Zr₂ZnN [P6₃/mmc], neutral N vacancy defect, 32 atoms per supercell, pure elements as reference / HSE06 (remark: doubtful: it includes the strain energy of another functional's geometry) / E_form: 4.50 eV
Cs₃Ag₂AcF₉ [P3̄m1] / r2SCAN / theoretical insulating-spin bandgap: 3.76 eV
(0001)-oriented MnSnF₆ surface [R3̄], a half layer of Mn termination above 3 F, from the bulk band edges / HSE06 / surface EA: 5.05 eV
K2LiCdCl5 [Cmc21] / r2SCAN+rVV10 / E_form: -1.98 eV atom⁻¹
IrCo₂AgAl₄ [C2/m], atomic ordering with R3̄m symmetry / HISS / theoretical electronic band gap: 0.00 eV
(110)-oriented Ca₃Ga₂P₄ surface [C2/c], Ca termination above P, from the bulk band edges / HSE06 / surface ionisation energy: 3.50 eV
B2 nickel monoaluminide, Nb at the Ni position, site fraction 1/16 / r2SCAN (remark: doubtful) / substitutional energy: 2.48 eV
gupeiite (triiron silicide) / r2SCAN0 / aggregate shear modulus: 86.0 GPa / isotropic Young's modulus: 214 GPa / Poisson coefficient ν in the isotropic approximation: 0.243 [measured: shear modulus 88 GPa (experimental value quoted from Rausch and Kayser), Young's modulus 200 GPa (polycrystal, 293 K, flexural resonance)]
La₂MgFeC [P4/mmm] / r2SCAN / volume: 22.7 A^3/atom
CaAl2Sb2O7 [R32], holes / HSE06 + spin-orbit coupling / Seebeck coefficient (1e+18 cm⁻³ doping, 300 K): 576 μV/K / Seebeck coefficient (1e+19 cm⁻³ doping, 300 K): 379 μV/K / Seebeck coefficient (1e+20 cm⁻³ doping, 300 K): 192 μV/K / Seebeck coefficient (1e+21 cm⁻³ doping, 300 K): 66 μV/K
Ni₃Pd [I4/mmm] / r2SCAN / shear modulus: 80 GPa
C₁₅H₁₀BrFO [P1̄] / r2SCAN+rVV10 / number of 4p electrons per bromine atom in filled states: 5.0 / DOS-weighted average of E − E_VBM over occupied Br 4p states: -2.35 eV / number of 2p electrons per fluorine atom in filled states: 5.3 / DOS-weighted average of E − E_VBM over occupied F 2p states: -5.94 eV
Lu₃GaInN₅ [Imm2] / r2SCAN (remark: doubtful) / mean electronic dielectric constant ε_∞: 9.129 / polarization-averaged long-wavelength refractive index: 3.021
Ba₃Sr₃As₄P₂ [P6̄2m] / r2SCAN+rVV10 / electron effective mass for density of states calculations: 0.51 m_e / CB effective density of states at room temperature: 9.3e+18 cm⁻³ / energy difference between the first and second conduction bands: 0.32 eV / m_h*: 0.79 m_e / density of states effective mass of holes: 1.3 m_e / 300 K effective density of valence-band states N_V: 3.5e+19 cm⁻³
AgScSO₅ [C2/c] / PBEsol / theoretical electronic band gap: 2.73 eV
Y3PdO [Cmcm] / r2SCAN / volume: 20.8 A^3/atom
Im-3m Na(110) on Pm-3m PrCd(100) / r2SCAN+rVV10 / W_sep: 1.08 J m⁻² / shortest interfacial contact distance: 3.01 Å / ΔΦ (Na relative to PrCd): -1.02 eV
Ta2Pd9Zn [P4/mmm] / r2SCAN / λ_dip (reflectance): 400 nm / dip reflectance: 57 %
(210)-oriented Ta₄BTe₈ surface [Pbam] / r2SCAN+rVV10 / surface energy σ: 0.44 J m⁻²
arsenic triselenide [P3̄m1], ε_biax = +0.8% in the (0001) plane / optB86b-vdW / minimum optical phonon frequency ω_min at the Γ point (imaginary modes negative): 65.12 cm^-1
CaVSbO₆ [P3̄1c], p-type transport / HSE06 + spin-orbit coupling / Seebeck coefficient (1e+18 cm⁻³ doping, 300 K): 792 μV/K / Seebeck coefficient (1e+19 cm⁻³ doping, 300 K): 594 μV/K / Seebeck coefficient (1e+20 cm⁻³ doping, 300 K): 395 μV/K / Seebeck coefficient (1e+21 cm⁻³ doping, 300 K): 195 μV/K
Cd₂Be₂SSe₃ [P3m1] / HSE06 / minimum optical phonon frequency ω_min at the Γ point (imaginary modes negative): 29.91 cm^-1
Cd₂Sn₂SbP₃ [C2] / HSE06 + spin-orbit coupling / undoped Seebeck coefficient along the best-conducting direction at 600 K: -435 μV/K / undoped Seebeck coefficient along the best-conducting direction at 900 K: -279 μV/K / Seebeck coeff. (intrinsic, 2nd most conductive direction, 600 K): -468 μV/K / Seebeck coeff. (intrinsic, 2nd most conductive direction, 900 K): -301 μV/K / intrinsic thermopower along the third most conductive direction at 600 K: -491 μV/K / intrinsic thermopower along the third most conductive direction at 900 K: -313 μV/K
C₈H₁₈N₁₀S₂ [P1̄] / r2SCAN+rVV10 / EFG tensor eigenvalue V_zz for S: -18.5 ×10²¹ V/m² / sulfur electric field gradient (EFG) asymmetry parameter: 0.05 / magnitude of e²qQ/h at the S site: 31.0 MHz / highest-frequency S NQR line: 15.5 MHz